Computed values

[r2SCAN meta-GGA] Al3MgLa12 [#123] (remark: metallic, and in good metals electrons carry most of the heat): bulk-to-shear modulus ratio = 1.79, longitudinal speed of sound = 3.28 km s⁻¹, sound velocity vT (shear mode) = 1.86 km s⁻¹, average acoustic velocity = 2.06 km s⁻¹, Debye temperature TD = 194 K, minimum lattice thermal conductivity κ_min = 0.39 W/(m·K)
[r2SCAN meta-GGA] ZnPdLu [#189] (remark: metallic, and in good metals electrons carry most of the heat): bulk-to-shear modulus ratio = 3.95, longitudinal speed of sound = 3.68 km s⁻¹, sound velocity vT (shear mode) = 1.60 km s⁻¹, average acoustic velocity = 1.81 km s⁻¹, Debye temperature TD = 203 K, minimum lattice thermal conductivity κ_min = 0.55 W/(m·K)
[r2SCAN meta-GGA] Co20Ti3B6 [#225] (remark: metallic, and in good metals electrons carry most of the heat): bulk-to-shear modulus ratio = 1.97, longitudinal speed of sound = 7.04 km s⁻¹, sound velocity vT (shear mode) = 3.87 km s⁻¹, average acoustic velocity = 4.32 km s⁻¹, Debye temperature TD = 599 K, minimum lattice thermal conductivity κ_min = 1.8 W/(m·K)
[r2SCAN meta-GGA] Y5Co2Si [I4/mcm] (remark: metallic, and in good metals electrons carry most of the heat): bulk-to-shear modulus ratio = 2.21, longitudinal speed of sound = 4.42 km s⁻¹, sound velocity vT (shear mode) = 2.35 km s⁻¹, average acoustic velocity = 2.62 km s⁻¹, Debye temperature TD = 272 K, minimum lattice thermal conductivity κ_min = 0.62 W/(m·K)
[r2SCAN meta-GGA] Ga2Ni6Gd3 [#229] (remark: metallic, and in good metals electrons carry most of the heat): bulk-to-shear modulus ratio = 1.97, longitudinal speed of sound = 4.45 km s⁻¹, sound velocity vT (shear mode) = 2.45 km s⁻¹, average acoustic velocity = 2.73 km s⁻¹, Debye temperature TD = 323 K, minimum lattice thermal conductivity κ_min = 0.82 W/(m·K)
[r2SCAN meta-GGA] Cd2Ge3O8 [#12]: bulk-to-shear modulus ratio = 2.96, longitudinal speed of sound = 6.11 km s⁻¹, sound velocity vT (shear mode) = 2.95 km s⁻¹, average acoustic velocity = 3.31 km s⁻¹, Debye temperature TD = 439 K, minimum lattice thermal conductivity κ_min = 1.3 W/(m·K)
[r2SCAN meta-GGA] NbLaPO [#129] (remark: metallic, and in good metals electrons carry most of the heat): bulk-to-shear modulus ratio = 2.41, longitudinal speed of sound = 5.04 km s⁻¹, sound velocity vT (shear mode) = 2.60 km s⁻¹, average acoustic velocity = 2.91 km s⁻¹, Debye temperature TD = 325 K, minimum lattice thermal conductivity κ_min = 0.80 W/(m·K)
[r2SCAN meta-GGA] BaAlBO3F2 [#176]: bulk-to-shear modulus ratio = 1.79, longitudinal speed of sound = 5.55 km s⁻¹, sound velocity vT (shear mode) = 3.14 km s⁻¹, average acoustic velocity = 3.49 km s⁻¹, Debye temperature TD = 452 K, minimum lattice thermal conductivity κ_min = 1.2 W/(m·K)
[r2SCAN meta-GGA] Rh3La2Sb2 [#199] (remark: metallic, and in good metals electrons carry most of the heat): bulk-to-shear modulus ratio = 2.47, longitudinal speed of sound = 3.74 km s⁻¹, sound velocity vT (shear mode) = 1.92 km s⁻¹, average acoustic velocity = 2.15 km s⁻¹, Debye temperature TD = 223 K, minimum lattice thermal conductivity κ_min = 0.51 W/(m·K)
[r2SCAN meta-GGA] ordered Cs0.5RbK0.5TeO3 [#150]: bulk-to-shear modulus ratio = 2.33, longitudinal speed of sound = 3.00 km s⁻¹, sound velocity vT (shear mode) = 1.57 km s⁻¹, average acoustic velocity = 1.76 km s⁻¹, Debye temperature TD = 182 K, minimum lattice thermal conductivity κ_min = 0.42 W/(m·K)
[r2SCAN meta-GGA] skutterudite Ru4LaAs12 (remark: metallic, and in good metals electrons carry most of the heat): bulk-to-shear modulus ratio = 1.66, longitudinal speed of sound = 5.66 km s⁻¹, sound velocity vT (shear mode) = 3.27 km s⁻¹, average acoustic velocity = 3.63 km s⁻¹, Debye temperature TD = 410 K, minimum lattice thermal conductivity κ_min = 0.98 W/(m·K) [observed: Debye temperature 355 K (polycrystal, calorimetric, relaxation calorimetry)]
[r2SCAN meta-GGA] cubic perovskite SnBaO3: bulk-to-shear modulus ratio = 1.54, longitudinal speed of sound = 6.42 km s⁻¹, sound velocity vT (shear mode) = 3.79 km s⁻¹, average acoustic velocity = 4.20 km s⁻¹, Debye temperature TD = 517 K, minimum lattice thermal conductivity κ_min = 1.3 W/(m·K) [observed: longitudinal speed of sound 6373 m/s (cubic, ceramic, ultrasonic pulse-echo), transverse speed of sound 3814 m/s (cubic, ceramic, about 95% dense, ultrasonic pulse-echo), Debye temperature 497 K (cubic, single crystal, calorimetric, undoped, flux-grown, specific heat)]